orthorhombic ScRuSn$_{2}$ (Pnma, #62) by r2SCAN -> cell volume per atom 20.8 Å³ per atom
tetragonal Pb$_{4}$SnS$_{3}$Se$_{2}$ (I4/mmm, #139), at 4 GPa by AM05 -> cell volume per atom 25.0 Å³ per atom
rhombohedral BaMg$_{3}$(CO$_{3}$)$_{4}$ (R32, #155) by r2SCAN -> cell volume per atom 10.9 Å³ per atom
rock-salt NaBr (Fm$\bar{3}$m, #225) by PET-MAD (a learned potential that was trained on r²SCAN), at its own relaxed structure and not DFT's -> cell volume per atom 26.3 Å³ per atom [experimental value: volume = 26.65 Å³/atom (305 K, diffraction)]
tetragonal Cs$_{2}$AgZn$_{2}$F$_{7}$ (I4/mmm, #139) by r2SCAN -> cell volume per atom 16.1 Å³ per atom
hexagonal Sr$_{2}$Zn$_{2}$GeSn (P$\bar{6}$m2, #187) by SCAN+rVV10 -> cell volume per atom 25.9 Å³ per atom
cubic ScAgZnGa (F$\bar{4}$3m, #216) by r2SCAN -> cell volume per atom 16.9 Å³ per atom
Sr2Pd4ZnSi3 (P-4m2) by r2SCAN -> cell volume per atom 18.7 Å³ per atom
MgCd2HgSe4 (P3m1) by LDA -> cell volume per atom 26.8 Å³ per atom
orthorhombic PtNiAg$_{2}$Al$_{6}$ (Amm2, #38) by PBEsol -> cell volume per atom 14.9 Å³ per atom
Ni2Cu8Zn (C2/m) by r2SCAN -> cell volume per atom 11.3 Å³ per atom
monoclinic RbZn$_{2}$InCl$_{6}$ (C2/c, #15) by r²SCAN+rVV10 -> cell volume per atom 28.0 Å³ per atom